Computed values

When ScPt5P (scandium platinum phosphide) (P4/mmm, no. 123) is calculated with WC (remark: doubtful: it includes the strain energy of another functional's geometry), the formation energy is -0.86 eV per atom. When La2Ga3Si (lanthanum gallium silicide) (Pmm2, no. 25) is calculated with r2SCAN meta-GGA, the elastic constant (C11) is 176 GPa, the elastic constant (C12) is 42.3 GPa, the elastic constant (C13) is 40.5 GPa, the elastic constant (C22) is 119 GPa, the elastic constant (C23) is 41.5 GPa and the elastic constant (C33) is 180 GPa. When Ba2CaRuO6 (barium calcium ruthenium oxide) (I4/m, no. 87) is calculated with MACE-MPA-0 (machine-learned potential) (remark: not the ground state), the formation energy is -2.32 eV per atom. When Cd5STe4 (Imm2) is calculated with r2SCAN meta-GGA, the lowest optical phonon at the zone centre (negative if imaginary) is 29.91 cm⁻¹. We ran DFT (PBEsol) on Cu4Zn2Si2SeS7 (Pm) and found that its formation energy is -0.57 eV per atom. When the Ti-W-In compound Ti5WIn2 (I4/mmm, no. 139) is calculated with r2SCAN meta-GGA, the plasma frequency is 1.94 eV, the rms Fermi velocity is 2.21 ×10⁵ m/s, the resistivity times mean free path is 32.4 ×10⁻¹⁶ Ω m², the lowest plasma frequency is 1.84 eV, the highest plasma frequency is 2.13 eV and the resistivity times mean free path along best axis is 23.8 ×10⁻¹⁶ Ω m². When the Nd-Mg-Ni compound NdMg2Ni9 (R-3m, no. 166) is calculated with r2SCAN meta-GGA, the net moment without 4f moments is 3.24 μB per formula unit, the magnetisation without 4f moments is 0.24 T and the spin polarisation at Fermi level percent without 4f moments is -51. When Zr3NiIr2Zn2In (Amm2, no. 38) is calculated with r2SCAN meta-GGA, the bulk modulus is 154 GPa. When MgCd4S5 (I-4) is calculated with PBEsol, with HSE06's band energies, the acoustic phonons' share of the electrons' resistance, to the nearest 5% is 5 %, the momentum relaxation time of electrons is 38 fs, the electron mobility from full matrix elements, along the best axis is 320 cm²/(V s), the size of the Seebeck coefficient with 10¹⁸ electrons per cm³, by that model is 250 μV/K, the electrons' density-of-states mass on HSE06's bands is 0.20 mₑ and the electron mobility in the basal plane, where the crystal is tetragonal, trigonal or hexagonal is 310 cm²/(V s). When Ag2GaBS4(101) surface (I-4, no. 82) (terminated by Ag over S, from the bulk band edges) is calculated with r2SCAN meta-GGA, the surface ionization energy is 5.53 eV. We ran r2SCAN+rVV10 on Ba2La2Se5 (barium lanthanum selenide) (Cmcm, no. 63) and found that its density is 5.21 g/cm³, its energy above competing phases is 53 meV/atom and its cohesive energy is 5.27 eV/atom. We ran HSE06 hybrid DFT on Cs2Zn3Se4 (Ibam) and found that its calculated least direct gap is 3.38 eV, its calculated band gap with spin-orbit coupling is 3.23 eV and its calculated least direct gap with spin-orbit coupling is 3.23 eV. Experiment gives CdFe2O4 (Fd-3m) a = 8.748 Å (spinel). When spinel CdFe2O4 (Fd-3m) is calculated with r2SCAN+U, the lattice constant a is 8.733 Å. We ran r2SCAN meta-GGA on Ti2Fe4AlSb (titanium iron aluminum antimonide) (P4/mmm, no. 123) and found that its net magnetic moment is 0.00 μB per atom. We ran r2SCAN with HSE06 band edges on a Ge_As center in clinosafflorite (CoAs2) (site 4e at 0.35 0.63 0.13) and found that its transition level above valence band (0/-1) is 0.01 eV and its transition level below conduction band (0/-1) is 0.27 eV. We ran r2SCAN with HSE06 band edges on N on O's site in Ag2SeO3 (P21/c) (site 4e at 0.31 0.22 0.81, in equilibrium with the phases into which the crystal would decompose) and found that its formation energy with Fermi level at valence band top (charge -1) is 5.15 eV. We ran r2SCAN meta-GGA on the La-Ni-Au compound La12Ni6Au (Im-3, no. 204) and found that its colour CIELAB (L*) is 81, its colour CIELAB (a*) is 1, its colour CIELAB (b*) is 5 and its colour CIELAB (C*) is 5. When CaLa2F8 (calcium lanthanum fluoride) (C2/m, no. 12) is calculated with r2SCAN meta-GGA, the vibrational free energy (50 K) is 44 meV/atom, the vibrational free energy (100 K) is 41 meV/atom, the vibrational free energy (200 K) is 28 meV/atom, the vibrational free energy (298 K) is 6 meV/atom, the vibrational free energy (600 K) is -105 meV/atom and the vibrational free energy (1000 K) is -309 meV/atom. When Pd5Zn (P4/mmm) is calculated with PET-OMAD-S (machine-learned potential), the lowest optical phonon at the zone centre (negative if imaginary) is 75.73 cm⁻¹. We ran r2SCAN + spin-orbit coupling on hole carriers in ordered Ba1.5Sr0.5ZnWO6 (R3m, no. 160) and found that its highest power factor over relaxation time (300 K) is 49 ×10¹⁰ W/(m K² s), its highest power factor over relaxation time (600 K) is 79 ×10¹⁰ W/(m K² s) and its highest power factor over relaxation time (900 K) is 88 ×10¹⁰ W/(m K² s). We ran r2SCAN+D3(BJ) on Hf2SnS2Se4 (P3m1, no. 156) (+3% biaxial strain in the (0001) plane, other dimensions held) and found that its energy relative to the unstrained cell is 20.39 meV/atom and its mean in-plane stress, positive in tension is 4.158 GPa. When Ta2NiS6 (tantalum nickel sulfide) (Cc, no. 9) is calculated with r2SCAN+rVV10, the barrier to sliding is 0.60 meV/Å² and the barrier to sliding, at the harder gap if there are two is 0.60 meV/Å². Experimentally, MoP2 (Cmc21) has a = 3.145, b = 11.184, c = 4.984 Å (X-ray powder diffraction, on the paper's own axes). We ran r2SCAN meta-GGA on MoP2 (molybdenum phosphide) (Cmc2_1, no. 36) (-1% biaxial strain in the (100) plane) and found that its lattice constant a is 3.182 Å, its lattice constant b is 11.09 Å, its lattice constant c is 4.950 Å, its density is 6.006 g/cm³, its mean distance to the nearest neighbour is 2.256 Å and its shortest distance from Mo to its first shell of neighbours is 2.475 Å. When the (011) surface of Pr-Cu-Sn compound Pr3Cu4Sn4 (Immm, no. 71) is calculated with RPBE, the adsorption energy of N by RPBE is 0.37 eV.